DFT results

actinium manganese molybdenum oxide (Ac₂MnMoO₆) (space group P1̄, #2) was studied in r2SCAN+U, where its volume equals 14 Å³ per atom.
rock salt barium selenide (space group Fm3̄m, #225) (-0.5% uniaxial strain parallel to [110]) was studied in PET-MAD-S 1.6 (machine-learned potential), where its volume equals 36 Å³ per atom. Experimentally, unstrained BaSe (Fm-3m) has a volume of 35.94 Å³/atom (diffraction).
copper iron fluoride (CuFeF₆) (space group P4₂/n, #86) was studied in r2SCAN+U, where its volume equals 12 Å³ per atom.
CuAu-type NaBi was studied in revPBE, where its volume equals 30 Å³ per atom.
Within r²SCAN, KCa₄(BO₃)₃ (space group Ama2, #40) is found to have a volume of 12 Å³ per atom. When it is measured, the volume is 11.74 Å³/atom (295 K, diffraction).
Within vdW-DF-cx, cubic potassium magnesium chloride is found to have a volume of 25 Å³ per atom.
Within PET-MAD-S 1.6 (machine-learned potential), Nowotny–Juza lithium zinc phosphide is found to have a volume of 16 Å³ per atom. Measurements on it find a volume of 16.08 Å³/atom (diffraction).
Within r²SCAN, Cs₂Ni(PO₄)(OH) (space group P2₁/m, #11) is found to have a volume of 17 Å³ per atom.
Li2HgS2 (space group I4/mmm) was studied in r²SCAN, where its volume equals 26 Å³ per atom.
Within GGA-PBEsol, rock salt rubidium iodide (space group Fm3̄m, #225) is found to have a volume of 49 Å³ per atom. Experiment gives it a volume of 49.47 Å³/atom (diffraction).
NbIr2Al (space group P4/mmm) was studied in DFT-LDA, where its volume equals 14 Å³ per atom.
intermetallic LiPt₃Sn₂ (space group P3̄m1, #164) was studied in r²SCAN, where its volume equals 17 Å³ per atom.
intermetallic BaSrCu₈ (space group Cmcm, #63) was studied in GGA-PBE, where its volume equals 19 Å³ per atom.
vanadium technetium boride (V₃TcB₄) (space group Pmm2, #25) was studied in r²SCAN, where its volume equals 9 Å³ per atom.
U3B2N2 (space group R-3m) was studied in r²SCAN, where its volume equals 13 Å³ per atom.
Within r²SCAN, diamond cubic tin is found to have a volume of 35 Å³ per atom. In experiments on Sn (Fd-3m), the volume is 34.19 Å³/atom (diffraction).
LaPtAl3 (space group I4mm) was studied in GGA-PBE, where its volume equals 21 Å³ per atom.
Within GGA-PBEsol, NaYS₂ (sodium yttrium sulfide) (space group R3̄m, #166) is found to have a volume of 22 Å³ per atom. In experiments on it, the volume is 22.49 Å³/atom (302 K, diffraction).
Within HSEsol, potassium tin phosphide (KSnP) (space group P3m1, #156) is found to have a volume of 29 Å³ per atom.
Within GGA-PBE, europium germanide (Eu₂Ge) (space group Pnma, #62) is found to have a volume of 30 Å³ per atom. When it is measured, the volume is 31.35 Å³/atom (diffraction).
NaVSeS (space group P-6m2) was studied in PET-OMAD-S+D3(BJ) (machine-learned potential), where its volume equals 16 Å³ per atom.
HfTiGe₂Si₂ (space group F222, #22) was studied in GGA-PBE, where its volume equals 16 Å³ per atom.
Within r2SCAN+rVV10, Zn₂SeCl₂ (space group C2, #5) is found to have a volume of 24 Å³ per atom.
zinc blende mercury telluride (8 GPa) was studied in DFT-LDA, where its volume equals 29 Å³ per atom. In experiments on HgTe (F-43m) at ambient pressure, the volume is 34.01 Å³/atom (diffraction).
neodymium vanadium oxide (NdVO₃) (space group Pm3̄m, #221) (4.5 GPa) was studied in GGA-PBEsol, where its volume equals 11 Å³ per atom. Experimentally, NdVO3 (Pm-3m) at ambient pressure has a volume of 11.77 Å³/atom (diffraction).
FeHPO3 (space group C2/m) was studied in r2SCAN+U, where its volume equals 12 Å³ per atom.
intermetallic KGdPt₃Sn (space group R3m, #160) was studied in r²SCAN, where its volume equals 20 Å³ per atom.
Within PET-OMAD-S (machine-learned potential), aluminum scandium nitride (Al₃Sc₄N₇) (space group C2/m, #12) is found to have a volume of 10 Å³ per atom.
sodium bismuth tin telluride (NaBiSn₂Te₄) (space group P2/m, #10) was studied in r2SCAN+rVV10, where its volume equals 32 Å³ per atom.
Within r²SCAN, tantalum niobium carbide (TaNbC) (space group P3m1, #156) is found to have a volume of 14 Å³ per atom.
Within r²SCAN, thallium copper oxide (TlCuO) (space group I4/mmm, #139) is found to have a volume of 19 Å³ per atom.
magnesium zinc sulfide (MgZn₂S₃) (space group I4̄m2, #119) was studied in PET-OMat-S (machine-learned potential), where its volume equals 21 Å³ per atom.